Simulation summary

SnSbSe3 (P21/m) by r2SCAN+rVV10 → vibrational entropy (50 K) 38.5 J/(mol K), vibrational entropy (100 K) 97.0 J/(mol K), vibrational entropy (200 K) 174.0 J/(mol K), vibrational entropy (298 K) 222.0 J/(mol K), vibrational entropy (600 K) 308.0 J/(mol K), vibrational entropy (1000 K) 371.5 J/(mol K)
trigonal PbAlIO6 (P312) by r2SCAN → vibrational entropy (50 K) 18.9 J/(mol K), vibrational entropy (100 K) 51.3 J/(mol K), vibrational entropy (200 K) 115.2 J/(mol K), vibrational entropy (298 K) 171.9 J/(mol K), vibrational entropy (600 K) 301.5 J/(mol K), vibrational entropy (1000 K) 409.5 J/(mol K)
famatinite Cu3SbS4 (I-42m) by r2SCAN → vibrational entropy (50 K) 33.6 J/(mol K), vibrational entropy (100 K) 93.6 J/(mol K), vibrational entropy (200 K) 193.6 J/(mol K), vibrational entropy (298 K) 264.8 J/(mol K), vibrational entropy (600 K) 397.6 J/(mol K), vibrational entropy (1000 K) 498.4 J/(mol K); vs experiment: standard entropy = 298 J/(mol K) (298 K, EMF)
anti-PbCl2-type Rb2S by r2SCAN+rVV10 → vibrational entropy (50 K) 30.0 J/(mol K), vibrational entropy (100 K) 66.9 J/(mol K), vibrational entropy (200 K) 113.4 J/(mol K), vibrational entropy (298 K) 142.2 J/(mol K), vibrational entropy (600 K) 193.8 J/(mol K), vibrational entropy (1000 K) 231.9 J/(mol K); vs experiment: Rb2S (cubic, Fm-3m): standard entropy = 134 J/(mol K) (298 K)
tetragonal ZnMnTe2 (P-4m2) by r2SCAN+rVV10 → vibrational entropy (50 K) 31.6 J/(mol K), vibrational entropy (100 K) 72.0 J/(mol K), vibrational entropy (200 K) 130.0 J/(mol K), vibrational entropy (298 K) 167.6 J/(mol K), vibrational entropy (600 K) 236.0 J/(mol K), vibrational entropy (1000 K) 286.8 J/(mol K)
AgScSnSe4 (Imma) by r2SCAN+rVV10 → vibrational entropy (50 K) 42.7 J/(mol K), vibrational entropy (100 K) 109.9 J/(mol K), vibrational entropy (200 K) 210.0 J/(mol K), vibrational entropy (298 K) 275.1 J/(mol K), vibrational entropy (600 K) 394.1 J/(mol K), vibrational entropy (1000 K) 483.0 J/(mol K)
MoAl4 (Cm) by r2SCAN → vibrational entropy (50 K) 4.5 J/(mol K), vibrational entropy (100 K) 25.5 J/(mol K), vibrational entropy (200 K) 77.0 J/(mol K), vibrational entropy (298 K) 118.0 J/(mol K), vibrational entropy (600 K) 199.0 J/(mol K), vibrational entropy (1000 K) 261.5 J/(mol K)
orthorhombic K2Zn2Be2Si3O11 (Imma) by r2SCAN → vibrational entropy (50 K) 26 J/(mol K), vibrational entropy (100 K) 94 J/(mol K), vibrational entropy (200 K) 230 J/(mol K), vibrational entropy (298 K) 348 J/(mol K), vibrational entropy (600 K) 622 J/(mol K), vibrational entropy (1000 K) 854 J/(mol K)
tetragonal Dy5Ni2Sb (I4/mcm) by r2SCAN → vibrational entropy (50 K) 68.8 J/(mol K), vibrational entropy (100 K) 167.2 J/(mol K), vibrational entropy (200 K) 292.8 J/(mol K), vibrational entropy (298 K) 370.4 J/(mol K), vibrational entropy (600 K) 508.0 J/(mol K), vibrational entropy (1000 K) 609.6 J/(mol K)
orthorhombic CrAsTe (Pca21) by r2SCAN → vibrational entropy (50 K) 9.0 J/(mol K), vibrational entropy (100 K) 32.4 J/(mol K), vibrational entropy (200 K) 72.3 J/(mol K), vibrational entropy (298 K) 99.6 J/(mol K), vibrational entropy (600 K) 150.0 J/(mol K), vibrational entropy (1000 K) 188.1 J/(mol K)
CaLa2RhO6 (P21/c) by r2SCAN → vibrational entropy (50 K) 17 J/(mol K), vibrational entropy (100 K) 60 J/(mol K), vibrational entropy (200 K) 150 J/(mol K), vibrational entropy (298 K) 225 J/(mol K), vibrational entropy (600 K) 380 J/(mol K), vibrational entropy (1000 K) 504 J/(mol K)
quadruple perovskite SmCu3Fe4O12 by r2SCAN+U → vibrational entropy (50 K) 14 J/(mol K), vibrational entropy (100 K) 72 J/(mol K), vibrational entropy (200 K) 218 J/(mol K), vibrational entropy (298 K) 354 J/(mol K), vibrational entropy (600 K) 654 J/(mol K), vibrational entropy (1000 K) 898 J/(mol K)
monoclinic Al4(P2S6)3 (C2) by r2SCAN+rVV10 → vibrational entropy (50 K) 42 J/(mol K), vibrational entropy (100 K) 165 J/(mol K), vibrational entropy (200 K) 431 J/(mol K), vibrational entropy (298 K) 644 J/(mol K), vibrational entropy (600 K) 1084 J/(mol K), vibrational entropy (1000 K) 1428 J/(mol K)
minrecordite (CaZn(CO3)2) by r2SCAN → vibrational entropy (50 K) 10 J/(mol K), vibrational entropy (100 K) 43 J/(mol K), vibrational entropy (200 K) 114 J/(mol K), vibrational entropy (298 K) 171 J/(mol K), vibrational entropy (600 K) 299 J/(mol K), vibrational entropy (1000 K) 411 J/(mol K)
hexagonal GaS (P-6m2) by r2SCAN+rVV10 → vibrational entropy (50 K) 6.0 J/(mol K), vibrational entropy (100 K) 18.2 J/(mol K), vibrational entropy (200 K) 40.6 J/(mol K), vibrational entropy (298 K) 57.4 J/(mol K), vibrational entropy (600 K) 90.2 J/(mol K), vibrational entropy (1000 K) 115.2 J/(mol K); vs experiment: GaS (P63/mmc): standard entropy = 13.8 cal/(mol K) (298 K)
rhombohedral PdSiF6 (R-3) by r2SCAN → vibrational entropy (50 K) 11.2 J/(mol K), vibrational entropy (100 K) 41.6 J/(mol K), vibrational entropy (200 K) 104.0 J/(mol K), vibrational entropy (298 K) 158.4 J/(mol K), vibrational entropy (600 K) 277.6 J/(mol K), vibrational entropy (1000 K) 374.4 J/(mol K)
monoclinic CoInCrS3 (P21/m) by r2SCAN → vibrational entropy (50 K) 31.2 J/(mol K), vibrational entropy (100 K) 72.6 J/(mol K), vibrational entropy (200 K) 144.6 J/(mol K), vibrational entropy (298 K) 196.8 J/(mol K), vibrational entropy (600 K) 296.4 J/(mol K), vibrational entropy (1000 K) 371.4 J/(mol K)
orthorhombic K3OCl (Pnma) by r2SCAN+rVV10 → vibrational entropy (50 K) 34.0 J/(mol K), vibrational entropy (100 K) 82.5 J/(mol K), vibrational entropy (200 K) 153.0 J/(mol K), vibrational entropy (298 K) 199.0 J/(mol K), vibrational entropy (600 K) 283.5 J/(mol K), vibrational entropy (1000 K) 347.0 J/(mol K)
trigonal Ba3P6O6N8 (P-3) by r2SCAN → vibrational entropy (50 K) 30 J/(mol K), vibrational entropy (100 K) 99 J/(mol K), vibrational entropy (200 K) 237 J/(mol K), vibrational entropy (298 K) 363 J/(mol K), vibrational entropy (600 K) 660 J/(mol K), vibrational entropy (1000 K) 922 J/(mol K)
orthorhombic LaCoAl4 (Pmma) by r2SCAN → vibrational entropy (50 K) 9.6 J/(mol K), vibrational entropy (100 K) 40.8 J/(mol K), vibrational entropy (200 K) 107.4 J/(mol K), vibrational entropy (298 K) 157.8 J/(mol K), vibrational entropy (600 K) 256.2 J/(mol K), vibrational entropy (1000 K) 331.2 J/(mol K)
In2Te3 (Imm2) by r2SCAN+rVV10 → vibrational entropy (50 K) 54.5 J/(mol K), vibrational entropy (100 K) 113.0 J/(mol K), vibrational entropy (200 K) 189.5 J/(mol K), vibrational entropy (298 K) 237.5 J/(mol K), vibrational entropy (600 K) 323.5 J/(mol K), vibrational entropy (1000 K) 387.0 J/(mol K); vs experiment: In2Te3 (cubic, F-43m): standard entropy = 231 J/(mol K)
Ti2VO5 (C2/c) by r2SCAN+U → vibrational entropy (50 K) 4.0 J/(mol K), vibrational entropy (100 K) 22.4 J/(mol K), vibrational entropy (200 K) 76.8 J/(mol K), vibrational entropy (298 K) 129.6 J/(mol K), vibrational entropy (600 K) 248.8 J/(mol K), vibrational entropy (1000 K) 345.6 J/(mol K)
orthorhombic BaHfS3 (Pnma) by r2SCAN → vibrational entropy (50 K) 25.0 J/(mol K), vibrational entropy (100 K) 67.5 J/(mol K), vibrational entropy (200 K) 134.0 J/(mol K), vibrational entropy (298 K) 178.5 J/(mol K), vibrational entropy (600 K) 262.5 J/(mol K), vibrational entropy (1000 K) 325.5 J/(mol K); vs experiment: standard entropy = 182.8 J/(mol K) (powder, 298.15 K, low-temperature calorimetry)
orthorhombic Na2CaVO(PO4)2 (Pnma) by r2SCAN+U → vibrational entropy (50 K) 12 J/(mol K), vibrational entropy (100 K) 58 J/(mol K), vibrational entropy (200 K) 168 J/(mol K), vibrational entropy (298 K) 261 J/(mol K), vibrational entropy (600 K) 468 J/(mol K), vibrational entropy (1000 K) 645 J/(mol K)